First-principles data

r²SCAN gives Sc<sub>3</sub>SbSe<sub>2</sub> (space group C2/c, No. 15) a volume of 22.1 A^3/atom.
SevenNet-0 (machine-learned potential) predicts that Hf7ZrO4 (space group Cm) has a volume of 15.7 A^3/atom.
r²SCAN gives tetragonal Au2CeGeZn (space group I4mm) a volume of 20.3 A^3/atom.
r²SCAN predicts that In<sub>5</sub>Ge<sub>3</sub> (space group P-3, No. 147) has a volume of 25.6 A^3/atom.
HSE predicts that ZnCr<sub>3</sub>(SO<sub>4</sub>)<sub>6</sub> (space group R3, No. 146) has a volume of 12.6 A^3/atom.
r²SCAN predicts that CaMg<sub>9</sub>Zn<sub>3</sub> (space group C2/m, No. 12) has a volume of 21.2 A^3/atom.
Experiment gives CuCrP2S6 (Pc) a volume of 19.53 Å³/atom (diffraction). r2SCAN+rVV10 gives CuCrP<sub>2</sub>S<sub>6</sub> (space group C2/c, No. 15) a volume of 19.1 A^3/atom.
r2SCAN+rVV10 predicts that C<sub>11</sub>H<sub>14</sub>N<sub>4</sub>O<sub>7</sub> (space group P-1, No. 2) has a volume of 8.7 A^3/atom.
r2SCAN+SOC gives YCu<sub>2</sub>Si<sub>2</sub> (space group I4/mmm, No. 139) a volume of 15.6 A^3/atom.
PET-MAD-S 1.6 (machine-learned potential) predicts that Ba<sub>5</sub>Ga (space group P4/mmm, No. 123) has a volume of 52.2 A^3/atom.
r²SCAN predicts that Na<sub>3</sub>LaTi<sub>2</sub>Nb<sub>2</sub>O<sub>12</sub> (space group C2, No. 5) has a volume of 11.9 A^3/atom.
When TaB (Cmcm) is measured, the volume is 11.21 Å³/atom (diffraction). DFT-LDA predicts that TaB (space group Cmcm) has a volume of 10.9 A^3/atom.
HSE predicts that B<sub>4</sub>N<sub>2</sub>AsP (space group Pm, No. 6) (at a pressure of 1.5 GPa) has a volume of 8.9 A^3/atom.
r²SCAN predicts that Bi<sub>6</sub>GaO<sub>12</sub> (space group R-3, No. 148) has a volume of 14.5 A^3/atom.
In the lab, AgNO3 (Pbca) shows a volume of 12.97 Å³/atom (diffraction). r2SCANh predicts that AgNO<sub>3</sub> (space group R3m, No. 160) has a volume of 12.2 A^3/atom.
HISS predicts that IrNiGeSi (space group Pmc2<sub>1</sub>, No. 26) has a volume of 13.5 A^3/atom.
DFT-LDA gives SrCaSc2P2O2 (space group Pm) a volume of 21.4 A^3/atom.
MACE-MPA-0 (machine-learned potential) predicts that Pt2PdNiSi4 (space group Pm) has a volume of 14.4 A^3/atom.
HSE gives Ga<sub>3</sub>AlP<sub>3</sub>N (space group Pmm2, No. 25) a volume of 17.5 A^3/atom.
r²SCAN predicts that Nb9Mo2C9 (space group P-1) has a volume of 12.1 A^3/atom.
r²SCAN predicts that Co<sub>2</sub>AlGe (space group Fm-3m, No. 225) has a volume of 11.5 A^3/atom.
r2SCAN+U gives Sr<sub>2</sub>MnZrO<sub>6</sub> (space group Fm-3m, No. 225) a volume of 12.4 A^3/atom.
SevenNet-0 (machine-learned potential) predicts that RuAgF<sub>6</sub> (space group P-31c, No. 163) has a volume of 15.7 A^3/atom.
PET-MAD-S 1.6 (machine-learned potential) predicts that Ag<sub>2</sub>CuIn (space group P3m1, No. 156) (at a pressure of 4 GPa) has a volume of 16.7 A^3/atom.
HSE predicts that Mg<sub>2</sub>CdZn<sub>2</sub>Se<sub>5</sub> (space group I-4m2, No. 119) has a volume of 25.5 A^3/atom.
PET-OMAD-S+D3(BJ) (machine-learned potential) gives ZrPt<sub>2</sub>S<sub>6</sub> (space group C2/m, No. 12) (-1.5% [010] uniaxial strain) (remark: doubtful: it relaxed to a cell whose proportions differ from the given one's by over 8%) a volume of 17.6 A^3/atom.
Experiment gives GeS (Pnma) a volume of 20.48 Å³/atom (diffraction). r²SCAN gives alpha-GeS a volume of 22.1 A^3/atom.
PET-OMAD-S (machine-learned potential) gives InGa<sub>2</sub>Al<sub>3</sub>As<sub>6</sub> (space group P3m1, No. 156) a volume of 23.7 A^3/atom.
r²SCAN predicts that Sc<sub>6</sub>NbO<sub>12</sub> (space group R-3, No. 148) has a volume of 11.4 A^3/atom.
r2SCAN+rVV10 gives Cd(NO<sub>3</sub>)<sub>2</sub>·4H<sub>2</sub>O (space group Fdd2, No. 43) a volume of 9.1 A^3/atom.
PET-MAD-S 1.6 (machine-learned potential) predicts that Ga<sub>2</sub>AlBP<sub>4</sub> (space group P3m1, No. 156) ((10-10)-plane biaxial strain: -1.5%) has a volume of 17.8 A^3/atom.
Experimentally, Ca2SnO4 (Pbam) has a volume of 13.02 Å³/atom (diffraction). r²SCAN predicts that Ca<sub>2</sub>SnO<sub>4</sub> (space group Pbam, No. 55) has a volume of 13.0 A^3/atom.